Task: estimate the r2SCAN+SOC result for CrSeS (P2_1/m).
Answer: S orbital moment for magnetization along [304] -0.002 Bohr magnetons

Q: What does r2SCAN+rVV10 give for ZnBrCl (Pmm2)?
A: The E_hull is 8 meV per atom, the energy of cohesion is 2.70 eV atom⁻¹ and the ρ is 3.85 g/cm³.

Q: What does HSE06 hybrid DFT give for the Cs2GeSe4(11-1) surface (C2/m) (top layer Cs, then Se, from the bulk band edges)?
A: The surface IP is 4.6 eV.

Q: What does r2SCAN+rVV10 give for Rb2NaEuBr6 (Fm-3m)?
A: The me* (DOS) is 4.5 m_0, the effective density of states at the conduction band edge at 300 K is 2.4e+20 cm^-3, the separation between the lowest conduction band and the next one of the same spin is 4.16 eV, the hole eff. mass is 2.5 m_0, the m*_DOS,h is 6.1 m_0 and the effective valence band density of states (300 K) is 3.8e+20 cm^-3.

Q: What does r2SCAN meta-GGA give for BaAl2C2 (P-3m1) (elements: metals)?
A: The lowest antisite pair formation energy is 3.60 eV.

In experiments on LaNbO4 (C2/c), the optical gap is 4.35 eV (from a fit that allows for excitons, at an unstated temperature, by diffuse reflectance, on a powder).
Q: What does HSE06 hybrid DFT give for m-LaNbO4?
A: The calculated direct band gap is 5.43 eV.

Q: What does DFT (PBEsol) give for Mg3AsCl3 (Pm-3m)?
A: The cell volume per atom is 21 Å³ per atom.

Task: estimate the r2SCAN meta-GGA result for Ba4HfRu3O12 (R-3m).
Answer: average on-site harmonic force constant for barium 80 N/m, average on-site harmonic force constant for hafnium 324 N/m, average on-site harmonic force constant for ruthenium 534 N/m and average on-site harmonic force constant for oxygen 171 N/m